Formula  Space group  Case  Functional  Remark  Result  experiment
BaYAgO3  P2_1/m  -  r2SCAN  -  avg. Bader charge (Ag) 0.42 e; avg. Bader charge (Ba) 1.51 e; avg. Bader charge (Y) 2.20 e; avg. Bader charge (O) -1.38 e  -
TiSnS2  R-3m  -  r2SCAN  -  absorption cross section per unit volume of a small sphere in water from 400 to 700 nm 27 μm²/μm³; absorption cross section per unit volume of a small sphere in water from 700 to 1350 nm 7.2 μm²/μm³  -
BaLa2WO7  P2_1/c  at 600 K  r2SCAN  -  frequency at which the normalised accumulated lattice thermal conductivity for 100 nm crystallites reaches 50% 47 cm⁻¹; frequency at which the normalised accumulated lattice thermal conductivity for 100 nm crystallites reaches 90% 169 cm⁻¹  -
Mg14NiMnO16  Pmmm  at 300 K  r²SCAN+U  -  force from third-order IFCs as % of that from second-order IFCs at classical thermal displacements 13; four-phonon percentage of the total scattering rate of heat-carrying phonons 4  -
SrGa2O4  Ama2  -  r2SCAN  -  mean optical dielectric constant 3.15  -
CoF3  R-3c  -  HSE06  -  computed band-gap energy 4.09 eV  -
CsHgN  C2/m  -  r²SCAN+rVV10  -  Cs-site Vzz -5.66 ×10²¹ V/m²; EFG asymmetry parameter η at the Cs site 0.17; Cs quadrupolar coupling magnitude 0.470 MHz; max. NQR freq. (Cs) 0.100 MHz; N-site Vzz -6.69 ×10²¹ V/m²; EFG asymmetry parameter η at the N site 1  -
ZnSe  R3m  +0.5% biaxial strain in the (0001) plane  PET-OMat-S (machine-learned potential)  -  V/N 23.8 Å3/atom  unstrained ZnSe (F-43m): volume = 22.76 Å³/atom (diffraction)
Tl2YBiS4  P2/m  -  r²SCAN+rVV10  -  hole effective mass at 3° from the normal to the ab plane 0.31 m0; mh* (3° from a) 0.63 m0; hole eff. mass (b direction) 0.68 m0  -
ScTiRuCo  P4mm  -  AM05  -  net magnetic moment μ 0.04 μB per atom  -
Pd6Pt3Cu  P21/m  -  r2SCAN  -  number of electrons in occupied 4d states per Pd atom 9.3; EF-referenced center of mass of the occupied Pd 4d partial DOS -2.69 eV; number of electrons in occupied 5d states per Pt atom 8.9; EF-referenced center of mass of the occupied Pt 5d partial DOS -3.10 eV; number of electrons in occupied 3d states per Cu atom 9.8; EF-referenced center of mass of the occupied Cu 3d partial DOS -2.00 eV  -
Ba3Pd4Ag2  C2/m  -  r2SCAN  -  bulk modulus 53 GPa  -
Fe7Ga3  C2/m  (510) surface plane  r2SCAN  -  r2SCAN-calculated adsorption energy E_ads for COOH -1.35 eV; r2SCAN-calculated adsorption energy E_ads for HCOO -2.02 eV; r2SCAN adsorption energy difference (COOH minus HCOO) 0.67 eV  -
diarsenic pentasulfide  Fdd2  -  r²SCAN and r²SCAN+rVV10  -  static k value 7.6  -
FeCo3  I4/mmm  -  r2SCAN  -  resistivity × MFP, worst axis 8.75 ×10⁻¹⁶ Ω m²; degree of transport spin polarisation 52 %  -
Ga4GeSb2Te  I-42m  nitrogen at the tellurium position (NTe), in the growth that favours it most  r²SCAN+rVV10 with HSE06 band edges  -  ΔHf (EF = E_VBM + Eg/2) 2.32 eV  -
PtNi4  I4/m  +2.4% biaxial strain in the (001) plane, other dimensions held  LDA  -  mean density of states in a window of roughly ±0.2 eV centred on EF 1.660 states/eV per atom; spin polarization near the Fermi level -74.28 %; largest local magnetic moment (spin contribution) 0.642 Bohr magnetons  -
BaCuSi2O6  I41/acd  -  HSE06  -  computed band-gap energy 4.25 eV  -
La2MgPdO6  R-3  -  r2SCAN  -  computed minimum direct energy gap 2.17 eV  -
KSb(NO3)F3  Pbca  -  r²SCAN + SOC  -  energy separation of the spin-split valence bands 0.00 meV; valence-band spin-splitting strength αv 0.00 eV Å; spin-orbit-induced spin splitting in the conduction band 0.00 meV; conduction-band spin-splitting coefficient α 0.00 eV Å  -
IrP2O7  P-1  -  r2SCAN  -  1D u_rms(Ir) at 0 K 0.026 Å; 1D u_rms(P) at 0 K 0.039 Å; 1D u_rms(O) at 0 K 0.057 Å  -
Rb4FeSe4  P4_2/nmc  -  r²SCAN+rVV10  -  Fe 3d partial density of states at the Fermi level per eV per Fe atom 0.30; Se 4p partial density of states at the Fermi level per eV per Se atom 0.48  -
MgGeO3 (010) [C2/c]/BiScO3 (010) [Cc] junction  -  -  r²SCAN+rVV10  -  shortest interfacial contact distance 1.76 Å  -
ScPtGe  Pnma  neutral native scandium interstitial (Sc_i), 24-atom cell  r2SCAN  doubtful: the cell, or its vacuum, may be too small for this result  mean density of states in a window of roughly ±0.4 eV centred on EF 0.359 states/eV per atom  -
Ge2SeTe  Pmn2_1  -  MGGAC  -  electron band mass 0.30 m0  -
AgZnGaSe3  I-42d  -  HSE06  -  net magnetic moment μ 0.00 μB per atom  -
IrGe2  Pnnm  -  r2SCAN  -  Bader volume averaged over Ir sites 19.8 Å3; Bader volume averaged over Ge sites 15.8 Å3  -
OsOF4  P21/c  -  r²SCAN+rVV10  -  E_hull 59 meV per atom; atomisation energy per atom 4.22 eV per atom; D_calc 5.90 g/cm^3; E_form (SOC) -1.736 eV per atom  -
Ni4Ge3Si  P2_1/m  -  r2SCAN  -  elastic stiffness constant C44 87.3 GPa; elastic stiffness constant C55 122 GPa; elastic stiffness constant C66 122 GPa; elastic stiffness constant C15 4.7 GPa; elastic stiffness constant C25 -0.6 GPa; elastic stiffness constant C35 -6.9 GPa  -
Ti6AuBi2  P-62m  -  r2SCAN  -  enthalpy of formation -0.21 eV per atom  -
RhPO4  Imma  -  r2SCAN  -  hole Fröhlich parameter αh 1.69; hole-polaron binding energy Eb 151 meV; mean longitudinal optical phonon energy 88 meV  -
Y2Rh3Si  R-3m  -  r2SCAN  -  real part of the dielectric function at 633 nm 0.08; dielectric loss factor ε″ at 633 nm wavelength 23  -